We ran r2SCAN on BaCO3 (space group Pmmn) and found that its magnetic moment is 0.00 μ_B/atom. We ran LAK on PbTiSe3 (space group #99) and found that its E_form is -0.85 eV/atom. When AlBP2 (space group R3m) (-1% biaxial strain in the (11-20) plane) is calculated with PBEsol, the modulus of rigidity (Hill average) is 72.61 GPa, the Hill-averaged Young's modulus is 179.9 GPa, the strain-induced change in total energy is 2.854 meV per atom, the mean in-plane stress (negative in compression) is -2.744 GPa and the polycrystalline Poisson's ratio ν (Hill average) is 0.239. We ran r2SCAN on ilmenite sodium niobate and found that its electronic contribution to the dielectric constant is 3.74, its minimum optical phonon frequency at q = 0 is 166 1/cm, its top of the phonon spectrum at Γ with the LO–TO correction applied is 812 1/cm, its lowest polar transverse optical phonon frequency ω_TO is 178 1/cm and its static birefringence is 1.79. When LaScSi (space group #129) is calculated with r2SCAN, the magnetic moment is 0.55 μ_B/atom. When Nb (niobium) (space group #229) is calculated with PBEsol, the direction-averaged Drude plasma frequency is 9.383 eV and the orientation-averaged ρλ product is 3.853 10⁻¹⁶ Ω m². Experimentally, Nb (Im-3m) has a plasma energy of 7.91 eV (from infrared Drude fit, optical) and a product of resistivity and mean free path of 3.72 10⁻¹⁶ Ω m² (the material constant of Mayadas et al.). We ran PBEsol on rock salt strontium oxide (space group #225) (ε_biax = +2.25% in the (001) plane) and found that its lowest optical phonon frequency at Γ (imaginary shown as negative) is 153.4 1/cm. When cubic LaAlO3 (space group Pm-3m) is calculated with SevenNet-l3i5 (machine-learned potential), the mean atomic volume is 11.1 Å3/atom. When it is measured, the volume is 11.08 Å³/atom (diffraction). When zinc blende ZnO (ε_biax = +1% in the (111) plane) is calculated with PBE+D4+U, the mean atomic volume is 11.0 Å3/atom. Experiment gives unstrained ZnO (P63mc) a volume of 11.90 Å³/atom (293 K, diffraction). When BaCoMnS4 (space group I-4) is calculated with r2SCAN, the magnetic moment is 0.00 μ_B/atom. When PtTe (space group #164) is calculated with r²SCAN+rVV10, the crystallographic density D_x is 10.40 g/cm3, the energy relative to competing phases is 72 meV per atom, the atomisation energy per atom is 4.61 eV/atom and the N(E_F) is 0.51 per eV per atom. We ran r²SCAN+rVV10 on GeP (germanium phosphide) (space group #194) and found that its mean atomic volume is 22.1 Å3/atom. In experiments on GeP (C2/m), the volume is 20.75 Å³/atom (90 K, diffraction).